Simulation summary

Compound & Symmetry & Method & Result & experimental value \\
\hline
Sr3SiO5 & No. 130 & r2SCAN & volume at 300 K 14.68 Å³/atom; density at 300 K 4.66 g/cm³; static bulk modulus 59 GPa; bulk modulus at 0 K 58 GPa; bulk modulus at 300 K 56 GPa; heat capacity at constant pressure at 300 K 177.3 J/(mol K) & volume 14.32 Å³/atom (diffraction) \\
AlB2-type CrB2 & - & r2SCAN & volume at 300 K 7.93 Å³/atom; density at 300 K 5.14 g/cm³; static bulk modulus 223 GPa; bulk modulus at 0 K 214 GPa; bulk modulus at 300 K 212 GPa; heat capacity at constant pressure at 300 K 48.0 J/(mol K) & volume 7.82 Å³/atom (diffraction), density 5.2 g/cm³, bulk modulus 240.2 GPa (single crystal, 300 K, rectangular parallelepiped resonance), heat capacity 52.5 J/(mol K) \\
VS & No. 194 & r2SCAN & volume at 300 K 15.86 Å³/atom; density at 300 K 4.35 g/cm³; static bulk modulus 96 GPa; bulk modulus at 0 K 94 GPa; bulk modulus at 300 K 92 GPa; heat capacity at constant pressure at 300 K 44.8 J/(mol K) & volume 14.21 Å³/atom (diffraction), density 4.89 g/cm³ (hexagonal, theoretical density) \\
SrGe4O9 & P321 & r2SCAN & volume at 300 K 12.85 Å³/atom; density at 300 K 4.82 g/cm³; static bulk modulus 99 GPa; bulk modulus at 0 K 96 GPa; bulk modulus at 300 K 95 GPa; heat capacity at constant pressure at 300 K 251 J/(mol K) & volume 12.60 Å³/atom (293 K, diffraction) \\
CuAu-ordered GaAs0.5P0.5 & No. 115 & r2SCAN & volume at 300 K 21.60 Å³/atom; density at 300 K 4.71 g/cm³; static bulk modulus 80 GPa; bulk modulus at 0 K 79 GPa; bulk modulus at 300 K 78 GPa; heat capacity at constant pressure at 300 K 45.2 J/(mol K) & - \\
ZrCuGe2 & No. 129 & r2SCAN & volume at 300 K 16.68 Å³/atom; density at 300 K 7.47 g/cm³; static bulk modulus 125 GPa; bulk modulus at 0 K 124 GPa; bulk modulus at 300 K 120 GPa; heat capacity at constant pressure at 300 K 97.2 J/(mol K) & - \\
Ba2TaN3 & C2/c & r2SCAN & volume at 300 K 20.51 Å³/atom; density at 300 K 6.72 g/cm³; static bulk modulus 65 GPa; bulk modulus at 0 K 64 GPa; bulk modulus at 300 K 62 GPa; heat capacity at constant pressure at 300 K 125.4 J/(mol K) & - \\
ordered ZnSe0.5S0.5 & No. 115 & r2SCAN & volume at 300 K 21.29 Å³/atom; density at 300 K 4.71 g/cm³; static bulk modulus 71 GPa; bulk modulus at 0 K 70 GPa; bulk modulus at 300 K 69 GPa; heat capacity at constant pressure at 300 K 46.6 J/(mol K) & - \\
InGaO3 & No. 148 & r2SCAN & volume at 300 K 11.24 Å³/atom; density at 300 K 6.87 g/cm³; static bulk modulus 200 GPa; bulk modulus at 0 K 195 GPa; bulk modulus at 300 K 193 GPa; heat capacity at constant pressure at 300 K 97.5 J/(mol K) & InGaO3 (P63/mmc): volume 11.42 Å³/atom (diffraction) \\
h-YInO3 & - & r2SCAN & volume at 300 K 14.14 Å³/atom; density at 300 K 5.91 g/cm³; static bulk modulus 158 GPa; bulk modulus at 0 K 155 GPa; bulk modulus at 300 K 153 GPa; heat capacity at constant pressure at 300 K 101.5 J/(mol K) & volume 13.86 Å³/atom (diffraction) \\
Ga4SbAs3 & P-43m & r2SCAN+rVV10 & volume at 300 K 24.11 Å³/atom; density at 300 K 5.38 g/cm³; static bulk modulus 69 GPa; bulk modulus at 0 K 68 GPa; bulk modulus at 300 K 67 GPa; heat capacity at constant pressure at 300 K 188.0 J/(mol K) & - \\
chalcopyrite In0.5Ga0.5As & - & r2SCAN+rVV10 & volume at 300 K 25.30 Å³/atom; density at 300 K 5.49 g/cm³; static bulk modulus 67 GPa; bulk modulus at 0 K 66 GPa; bulk modulus at 300 K 65 GPa; heat capacity at constant pressure at 300 K 47.2 J/(mol K) & - \\
Zr3AlN & No. 63 & r2SCAN & volume at 300 K 17.63 Å³/atom; density at 300 K 5.93 g/cm³; static bulk modulus 144 GPa; bulk modulus at 0 K 142 GPa; bulk modulus at 300 K 140 GPa; heat capacity at constant pressure at 300 K 111.5 J/(mol K) & - \\
CaCuP & P63/mmc & r2SCAN & volume at 300 K 18.58 Å³/atom; density at 300 K 4.01 g/cm³; static bulk modulus 77 GPa; bulk modulus at 0 K 75 GPa; bulk modulus at 300 K 73 GPa; heat capacity at constant pressure at 300 K 70.2 J/(mol K) & - \\
Hf5Ge3 & No. 193 & r2SCAN & volume at 300 K 19.11 Å³/atom; density at 300 K 12.06 g/cm³; static bulk modulus 140 GPa; bulk modulus at 0 K 139 GPa; bulk modulus at 300 K 137 GPa; heat capacity at constant pressure at 300 K 195.2 J/(mol K) & - \\
CuMgVO4 & Cmcm & r2SCAN & volume at 300 K 11.15 Å³/atom; density at 300 K 4.32 g/cm³; static bulk modulus 130 GPa; bulk modulus at 0 K 125 GPa; bulk modulus at 300 K 121 GPa; heat capacity at constant pressure at 300 K 135.8 J/(mol K) & - \\
PtGe2 & No. 58 & r2SCAN & volume at 300 K 17.96 Å³/atom; density at 300 K 10.49 g/cm³; static bulk modulus 111 GPa; heat capacity at constant pressure at 300 K 73.8 J/(mol K); specific heat at 300 K 0.217 J/(g K); electrons part of heat capacity 0.6 J/(mol K) & volume 17.39 Å³/atom (diffraction) \\
luzonite-type In0.25Ga0.75P & No. 215 & r2SCAN & volume at 300 K 21.71 Å³/atom; density at 300 K 4.28 g/cm³; static bulk modulus 82 GPa; bulk modulus at 0 K 80 GPa; bulk modulus at 300 K 80 GPa; heat capacity at constant pressure at 300 K 44.2 J/(mol K) & - \\
chalcopyrite CuGaSe2 & - & r2SCAN & volume at 300 K 22.04 Å³/atom; density at 300 K 5.49 g/cm³; static bulk modulus 70 GPa; bulk modulus at 0 K 68 GPa; bulk modulus at 300 K 67 GPa; heat capacity at constant pressure at 300 K 95.6 J/(mol K) & volume 21.76 Å³/atom (293 K, diffraction), density 5.56 g/cm³ (chalcopyrite), bulk modulus 71 GPa (chalcopyrite) \\
columbite-type MgNb2O6 & - & r2SCAN & volume at 300 K 11.47 Å³/atom; density at 300 K 4.93 g/cm³; static bulk modulus 149 GPa; bulk modulus at 0 K 145 GPa; bulk modulus at 300 K 143 GPa; heat capacity at constant pressure at 300 K 167.4 J/(mol K) & volume 11.31 Å³/atom (diffraction), density 4.99 g/cm³ (magnocolumbite) \\
normal spinel MnGa2O4 & - & r2SCAN+U & volume at 300 K 10.90 Å³/atom; density at 300 K 5.62 g/cm³; static bulk modulus 187 GPa; bulk modulus at 0 K 181 GPa; bulk modulus at 300 K 179 GPa; heat capacity at constant pressure at 300 K 135.1 J/(mol K) & - \\
Gd4Zr3O12 & No. 2 & r2SCAN & volume at 300 K 13.81 Å³/atom; density at 300 K 6.93 g/cm³; static bulk modulus 165 GPa; bulk modulus at 0 K 162 GPa; bulk modulus at 300 K 160 GPa; heat capacity at constant pressure at 300 K 382 J/(mol K) & - \\
Ba2ZrTiO6 & No. 225 & r2SCAN & volume at 300 K 13.92 Å³/atom; density at 300 K 6.08 g/cm³; static bulk modulus 172 GPa; bulk modulus at 0 K 168 GPa; bulk modulus at 300 K 164 GPa; heat capacity at constant pressure at 300 K 211 J/(mol K) & - \\
B2 VRu & No. 221 & r2SCAN & volume at 300 K 13.56 Å³/atom; density at 300 K 9.31 g/cm³; static bulk modulus 249 GPa; bulk modulus at 0 K 246 GPa; bulk modulus at 300 K 241 GPa; heat capacity at constant pressure at 300 K 48.8 J/(mol K) & volume 13.50 Å³/atom (diffraction) \\
Ta2Se & P4/nmm & r2SCAN+rVV10 & volume at 300 K 19.05 Å³/atom; density at 300 K 12.81 g/cm³; static bulk modulus 64 GPa; heat capacity at constant pressure at 300 K 73.5 J/(mol K); specific heat at 300 K 0.167 J/(g K); electrons part of heat capacity 1.2 J/(mol K) & volume 18.67 Å³/atom (diffraction) \\
orthorhombic GdScO3 & - & r2SCAN & volume at 300 K 12.64 Å³/atom; density at 300 K 6.57 g/cm³; static bulk modulus 176 GPa; bulk modulus at 0 K 172 GPa; bulk modulus at 300 K 169 GPa; heat capacity at constant pressure at 300 K 101.0 J/(mol K) & volume 12.47 Å³/atom (diffraction), density 6.638 g/cm³ (perovskite, from unit-cell volume) \\
ordered In0.5Al0.5N & No. 33 & r2SCAN & volume at 300 K 12.83 Å³/atom; density at 300 K 5.50 g/cm³; static bulk modulus 174 GPa; bulk modulus at 0 K 170 GPa; bulk modulus at 300 K 169 GPa; heat capacity at constant pressure at 300 K 34.8 J/(mol K) & - \\
L12 VPt3 & - & r2SCAN & volume at 300 K 14.94 Å³/atom; density at 300 K 17.67 g/cm³; static bulk modulus 250 GPa; bulk modulus at 0 K 247 GPa; bulk modulus at 300 K 241 GPa; heat capacity at constant pressure at 300 K 100.0 J/(mol K) & volume 14.59 Å³/atom (diffraction) \\
rhombohedral Sb & - & r2SCAN+rVV10 & volume at 300 K 31.00 Å³/atom; density at 300 K 6.52 g/cm³; static bulk modulus 35 GPa; bulk modulus at 0 K 35 GPa; bulk modulus at 300 K 32 GPa; heat capacity at constant pressure at 300 K 24.7 J/(mol K) & volume 30.20 Å³/atom (diffraction), density 6.69 g/cm³ (300 K), bulk modulus 40.43 GPa (298 K, isothermal), heat capacity 25.2 J/(mol K) (273 K) \\
ordered GeTe0.25Se0.75 & No. 160 & r2SCAN+rVV10 & volume at 300 K 24.70 Å³/atom; density at 300 K 5.51 g/cm³; static bulk modulus 31 GPa; bulk modulus at 0 K 31 GPa; bulk modulus at 300 K 30 GPa; heat capacity at constant pressure at 300 K 48.8 J/(mol K) & GeTe0.25Se0.75 (alloy, P63mc): bulk modulus 20 GPa (synchrotron powder XRD in a diamond anvil cell) \\
Rb3P6N11 & No. 213 & r2SCAN & volume at 300 K 14.74 Å³/atom; density at 300 K 3.36 g/cm³; static bulk modulus 70 GPa; bulk modulus at 0 K 67 GPa; bulk modulus at 300 K 66 GPa; heat capacity at constant pressure at 300 K 300 J/(mol K) & - \\
orthorhombic-I HfO2 & - & r2SCAN & volume at 300 K 11.14 Å³/atom; density at 300 K 10.46 g/cm³; static bulk modulus 240 GPa; bulk modulus at 0 K 236 GPa; bulk modulus at 300 K 234 GPa; heat capacity at constant pressure at 300 K 57.3 J/(mol K) & volume 11.04 Å³/atom (diffraction), bulk modulus 220 GPa (at room temperature, by x-ray diffraction under pressure); HfO2 (phase not stated): heat capacity 60.3 J/(mol K) (298 K); HfO2 (tetragonal, P42/nmc): density 10.01 g/cm³ (theoretical density) \\